Calculated properties

formula	symmetry	method	mean atomic volume [A^3/atom]	observed
Sr2AgF7	P21/c	DFT-r2SCAN	14.2	-
hexagonal TiAl<sub>2</sub>	#194	vdW-DF-cx	15.8	TiAl2 (Cmmm): volume 16.09 Å³/atom (diffraction)
CsNa2Sb	Fm-3m	DFT-HSE06	32.8	-
orthorhombic La<sub>2</sub>RhIrAl<sub>4</sub>	#38	DFT-r2SCAN	20.8	-